compound, space group, system, measured, theory, result
NbAsPCl13, Cmc2_1, -, -, HSE, theoretical E_g^dir 3.35 eV; theoretical E_g (with SOC) 3.32 eV
CdNa2K2SbAs, R3m, -, -, HSE, theoretical E_g^dir 1.24 eV; theoretical E_g (with SOC) 0.89 eV
LiUO5B, P2_1/c, -, -, HSE, theoretical E_g^dir 3.98 eV
Re2NaKO8, C2/m, -, -, HSE, theoretical E_g^dir 5.87 eV; theoretical E_g (with SOC) 5.81 eV; theoretical minimum direct band gap with spin-orbit coupling 5.84 eV
MgZn2MoN4, I-42m, -, -, HSE, theoretical E_g^dir 2.91 eV; theoretical E_g (with SOC) 2.88 eV
Ti2YLaO5S2, I4mm, -, -, r²SCANh, theoretical E_g^dir 1.81 eV; theoretical E_g (with SOC) 1.74 eV; mass density 4.58 g/cm3
TiAl2Ca3Si3O13F2, P-1, -, -, r²SCAN, theoretical E_g^dir 3.67 eV
CuAsSe2, Cm, -, -, HSE, theoretical E_g^dir 0.81 eV; theoretical E_g (with SOC) 0.16 eV; theoretical minimum direct band gap with spin-orbit coupling 0.78 eV
CaTiO3 (calcium titanate), P2_1/c, -, "CaTiO3 (Pnma): band gap = 3.3 eV (powder, diffuse reflectance); CaTiO3 (orthorhombic perovskite, Pnma): smallest direct gap = 3.5 eV (Gamma-Gamma, approximate)", HSE, theoretical E_g^dir 5.33 eV; theoretical E_g (with SOC) 5.30 eV
Eu(SeO3)Cl, Pnma, -, -, HSE, theoretical E_g^dir 2.72 eV
CeBr4, C2/m, -, -, HSE, theoretical E_g^dir 2.05 eV; theoretical E_g (with SOC) 1.88 eV; theoretical minimum direct band gap with spin-orbit coupling 1.90 eV
CoCu3F8, P1, -, -, HSE, theoretical E_g^dir 2.89 eV
WO3, Pm, -, "WO3 (P21/c): smallest direct gap = 3.5 eV (direct optical gap, photoelectrochemical), band gap = 2.62 eV", r²SCAN, theoretical E_g^dir 3.14 eV; theoretical E_g (with SOC) 3.00 eV
IrFe2Cl8, Cm, -, -, HSE, theoretical E_g^dir 1.51 eV
Cs2NiF6 (cesium hexafluoronickelate(IV)), Fm-3m, -, -, r²SCAN+U, theoretical E_g^dir 3.07 eV
TiCl2 (titanium dichloride), P6_3/mmc, -, TiCl2 (P-3m1): density = 3.13 g/cm³ (298 K), HSE06+D3, theoretical E_g^dir 1.52 eV; mass density 3.34 g/cm3; decomposition energy ΔE_d (compound minus competing phases) 82 meV atom⁻¹
SrCaO4, C2/m, -, -, HSE, theoretical E_g^dir 4.90 eV; theoretical E_g (with SOC) 4.90 eV
IrHg2Li2O6, C2/m, -, -, HSE, theoretical E_g^dir 1.43 eV
alpha-gallium fluoride, -, on the r2SCAN structure, band gap = 9.8 eV, r²SCANh, theoretical E_g^dir 7.40 eV
Mg2ZnAs2, P3m1, -, -, r²SCAN, theoretical E_g^dir 1.20 eV
Ti3O3N2, Cm, -, -, r²SCAN, theoretical E_g^dir 2.12 eV
TlFr5F6, C2/m, -, -, r²SCAN, theoretical E_g^dir 5.20 eV; theoretical E_g (with SOC) 4.85 eV; theoretical minimum direct band gap with spin-orbit coupling 4.85 eV
WZn3O6, R-3, -, -, HSE, theoretical E_g^dir 4.08 eV; theoretical E_g (with SOC) 3.85 eV
CrLiBr4, P2/m, -, -, HSE, theoretical E_g^dir 2.83 eV
Na2CBr, Immm, -, -, HSE, theoretical E_g^dir 4.84 eV
NpIn3Cl7, Cm, -, -, HSE, theoretical E_g^dir 1.61 eV
NiLiOF2, P2_1/c, -, -, HSE, theoretical E_g^dir 4.83 eV
ZnCdSi2P4, I-4, -, -, HSE, theoretical E_g^dir 2.13 eV; theoretical E_g (with SOC) 2.13 eV
Bi4MgO9, P2/c, -, -, HSE, theoretical E_g^dir 2.56 eV
Mg2AsBr, I-42d, -, -, HSE, theoretical E_g^dir 2.42 eV; mass density 2.94 g/cm3; decomposition energy ΔE_d (compound minus competing phases) 168 meV atom⁻¹
UPa2Rb3As6, C2/m, -, -, HSE, theoretical E_g^dir 1.43 eV
GaYTe2, R-3m, -, -, HSE, theoretical E_g^dir 1.32 eV; theoretical E_g (with SOC) 0.13 eV; theoretical minimum direct band gap with spin-orbit coupling 1.23 eV